First-principles data

Formula, Symmetry, Case, Functional, Atomic volume [Å³ per atom], expt.
monoclinic Rb2Li2ThO4, "C2/m, monoclinic", +2.25% biaxial strain in the (010) plane, PBEsol, 16.5, -
orthorhombic W2GeP, "Cmm2, orthorhombic", -, OFR2, 14.5, -
monoclinic CaPdGa2Si, "C2, monoclinic", -, PBEsol, 17.8, -
NaSr2SbO, P4/mmm, -, r²SCAN+rVV10, 24.3, -
SiO2, I41/amd, -, SOGGA11, 8.6, "SiO2 (P3221): volume 12.56 Å³/atom (298 K, diffraction)"
orthorhombic TaNb2Cr2N5, "Imm2, orthorhombic", -, HSE06, 9.9, -
orthorhombic MgHf5Ir6, "Immm, orthorhombic", -, r2SCAN, 17.0, -
SrBa3S4, Cmmm, -, MACE-MPA-0 (machine-learned potential), 32.4, -